Calculated properties

Compound	Symmetry	System	Method	Remark	Result	measured
cubic Fr$_2$RbAmCl$_6$	Fm$\bar{3}$m, No. 225	-	r2SCAN+rVV10	-	effective DOS N$_v$ (T = 300 K) 1.1e+21 cm⁻³; energy separation to the next valence band of the same spin 0.00 eV; E$_{VBM}$ − E$_{VBM}$(opposite spin) 1.86 eV	-
Ba$_3$V$_{1.3}$Nb$_{0.7}$O$_8$	R$\bar{3}$m, No. 166	random solid solution	DFT-HSE06	-	separation between the VBM and the conduction-band edge close to wave vector (0.42, 0, 0.93) 5.54 eV; energy gap to the conduction band edge at the Γ point 5.68 eV; E$_g$ to the CB edge at the BZ-boundary k-point (0, 0.5, 1) 5.70 eV	-
tetragonal NiRhP	P4/nmm, No. 129	(001) face, Rh termination above P	DFT-r2SCAN	-	average surface stress (f$_{xx}$ + f$_{yy}$)/2 (positive in tension) 4.4 N/m	-
rhombohedral GeSb$_2$Se$_4$	R$\bar{3}$m, No. 166	-	r2SCAN+rVV10	-	band gap pressure coefficient -151 meV/GPa; calculated dE_g/d ln V 5.50 eV; calculated hydrostatic deformation potential of the lowest direct gap (dE/d ln V) 5.50 eV; K 36.5 GPa	-
monoclinic Cu$_2$(AsO$_4$)Cl	P2$_1$/m, No. 11	-	r2SCAN+U	-	critical temperature for antiferromagnetic order 24 K; mean-field ordering temperature 51 K; Curie–Weiss θ -24 K	-
Co<sub>3</sub>CeB<sub>2</sub>	#191	-	HSE06+D3	-	atomic volume 10.8 Å3/atom	volume 11.23 Å³/atom (diffraction)
monoclinic TaON(100) deposited on HfO$_2$(010) (Pbca)	-	-	r2SCAN+rVV10 with HSE06 band edges	-	valence band offset (TaON relative to HfO$_2$) 1.54 eV; conduction band offset (TaON relative to HfO$_2$) -1.39 eV	-
orthorhombic KSn$_3$As$_3$	Pnma, No. 62	-	r2SCAN+rVV10	-	occupation n_3p per K atom 6.0; potassium 3p band centre (filled states only, valence band top at zero) -14.90 eV; occupation n_5s per Sn atom 1.5; tin 5s band centre (filled states only, valence band top at zero) -7.25 eV; occupation n_5p per Sn atom 2.3; occupation n_4s per As atom 1.7	-
triclinic CuGaI$_3$Br	P1, No. 1	T = 300 K	r2SCAN+rVV10	-	κ$_{lat}$ (a axis) 0.70 W/(m K); lattice thermal conductivity along [010] 0.62 W/(m K); κ$_{lat}$ (c axis) 0.99 W/(m K)	-
Ir(111) on top of Si-terminated La$_2$SiO$_5$(010)	-	-	r2SCAN+rVV10 with HSE06 band edges	-	Schottky barrier height for electrons 2.93 eV	-
NiCuAl2	P4/mmm	-	BEEF-vdW	without LO-TO splitting	highest Γ-point phonon frequency 336 cm-1	-
tetragonal Mn$_2$InAl	P4/mmm, No. 123	-	optB86b-vdW	-	density of electronic states g(E) within roughly 0.2 eV on either side of the Fermi level 0.451 states/eV per atom; average Fermi velocity 4.176 10⁵ m/s; spin polarization P close to the Fermi level -26.32 %	-
CeZrMoO6	P42nm	-	DFT-HSE06	-	maximum absolute local magnetic moment on Mo (atomic-sphere integration) 1.07 Bohr magnetons; maximum absolute local magnetic moment on Ce (atomic-sphere integration) 0.13 Bohr magnetons	-
hexagonal CoMoN$_2$	P6$_3$/mmc, No. 194	double counting: following, bands: r2scan, kelvin: 600	r2SCAN+DMFT at 600 K	-	relative resistivity variation (assumed scattering rate 1/τ → 0.1/τ) 35 %; electronic thermal conductivity κ$_e$ in the paramagnetic state at 600 K from DMFT 6.9 W/(m K)	-
rhombohedral Se$_7$O$_6$F$_{30}$	R$\bar{3}$, No. 148	-	r2SCAN+rVV10	-	calculated bandgap 2.67 eV	-
β-Cu$_3$V$_2$O$_8$	-	-	DFT-r2SCAN	-	relative change in cell parameter a (%) for a relative volume change of 1% 0.02; percent change in lattice parameter b per 1% change in volume 0.06; Δc/c$_0$ in percent at a ΔV/V$_0$ of 1% 0.77	-
tetragonal Mg$_5$S$_2$Te$_3$	I$\bar{4}$m2, No. 119	-	HISS	-	calculated direct band gap 3.555 eV	-
Sr3WO6	R-3	at 300 K	DFT-r2SCAN	-	a-axis κ$_{ph}$ within one 100 nm crystallite 3.3 W/(m K); single-grain lattice thermal conductivity κ$_l$ (b axis, 100 nm grain) 3.3 W/(m K); lattice thermal conductivity κ$_L$ of an individual 100 nm crystallite along the c axis 2.8 W/(m K)	-
monoclinic CrCuTe$_4$	P2/m, No. 10	under biaxial strain of -3% in the (100) plane	DFT (LDA)	-	net magnetic moment μ 0.41 μ_B/atom	-
orthorhombic Ca$_3$Au	Pnma, No. 62	-	DFT-r2SCAN	-	N_3d(E$_F$) of Ca in states/(eV·Ca atom) 0.65; N_5d(E$_F$) of Au in states/(eV·Au atom) 0.037	-
triclinic In$_2$AlGa$_3$As$_6$	P1, No. 1	in the unit cell of In$_2$AlGa$_3$P$_6$	PBE0	-	calculated bandgap 2.51 eV	-
trigonal Rb$_2$TeO$_3$	P321, No. 150	under biaxial strain of +1.5% in the (0001) plane	PET-OMAD-S (machine-learned potential)	without LO-TO splitting	highest Γ-point phonon frequency 728 cm-1	-
tetragonal ScHfAl$_2$	P4/mmm, No. 123	-	DFT-r2SCAN	-	size of the spin moment per scandium atom with spin-orbit interaction included 0.38 Bohr magnetons; size of the spin moment per hafnium atom with spin-orbit interaction included 0.41 Bohr magnetons	-
Rb2CuF5	P4/mmm	-	DFT-r2SCAN	-	ΔH$_f$ -2.44 eV/atom	-
monoclinic Li$_3$Ni(PO$_4$)$_2$	C2/m, No. 12	-	r2SCAN+U	-	D(E$_F$) 0.19 per eV per atom	-
orthorhombic BaBi(SeO$_3$)$_2$Cl	Cmc2$_1$, No. 36	-	DFT-r2SCAN	-	Kurtz–Perry effective second-harmonic generation coefficient d$_{KP}$ 2.81 pm/V; maximum SHG coefficient d for parallel pump and harmonic polarizations 6.56 pm/V; Miller's ratio 0.105 pm/V	-
La3CoSiS7	P63	-	DFT-r2SCAN	-	conduction-band effective mass parallel to the ab plane 1.4 m0; electron effective mass along c 0.64 m0	-
orthorhombic Y$_6$Zn$_2$In	Immm, No. 71	-	DFT-r2SCAN	-	hyperbolic window width 0.00 eV; average interband ε₂ between 800 and 2500 nm 38	-
orthorhombic TiWO$_4$	Cmmm, No. 65	-	r2SCAN+U	-	ΔH$_f$ -2.62 eV/atom	-
icosahedral boron arsenide (B$_6$As)	-	T = 300 K	DFT-r2SCAN	-	frequency at 50% cumulative lattice thermal conductivity for 100 nm grains 203 cm-1; frequency at 90% cumulative lattice thermal conductivity for 100 nm grains 423 cm-1	-
LiTa3O8	C2/c	-	r2SCAN with spin–orbit coupling	-	bandgap (r2SCAN, SOC included) 3.90 eV	-
tetragonal Ca$_5$Se$_4$Te	I4/m, No. 87	-	DFT (LDA)	doubtful	electron band mass 0.35 m0	-